Computed values

Sr$_7$PtGa$_{16}$Te$_{16}$Se$_{16}$ (P2) by HSEsol -> mean atomic volume 29.0 Å³ per atom
Sr-Ca-Al-Sn compound SrCa$_4$Al$_5$Sn (P$\bar{6}$m2) by r2SCAN meta-GGA -> mean atomic volume 26.2 Å³ per atom
Mg$_2$Ge$_2$PBi$_3$ (C2) by r2SCAN meta-GGA -> mean atomic volume 30.7 Å³ per atom
La$_2$SF$_4$ (P4$_2$/mnm) by r2SCAN meta-GGA -> mean atomic volume 16.0 Å³ per atom
Fr$_2$MgFe(CN)$_6$ (Fm$\bar{3}$m) by r2SCAN meta-GGA -> mean atomic volume 17.6 Å³ per atom
ordered ZnS$_{0.4}$Se$_{0.6}$ (Imm2) by DFT (PBEsol) -> mean atomic volume 21.0 Å³ per atom
Ti-V-Ni compound Ti$_2$V$_3$Ni (R$\bar{3}$m) by r2SCAN meta-GGA -> mean atomic volume 14.1 Å³ per atom
CdO (Fm-3m), -1% biaxial strain in the (110) plane by WC -> mean atomic volume 12.7 Å³ per atom [observed: unstrained CdO (Fm-3m): volume = 12.95 Å³/atom (diffraction)]
Ir-Pt compound Ir$_5$Pt (Cmmm) by MACE-MPA-0 (machine-learned potential) -> mean atomic volume 14.5 Å³ per atom
PdGa2O5 (P2/m) by r2SCAN meta-GGA -> mean atomic volume 11.1 Å³ per atom
MgVSiO4 (Imma) by r2SCAN+U -> mean atomic volume 9.9 Å³ per atom
In2AlAs3 (I-4m2) by r2SCAN meta-GGA -> mean atomic volume 26.4 Å³ per atom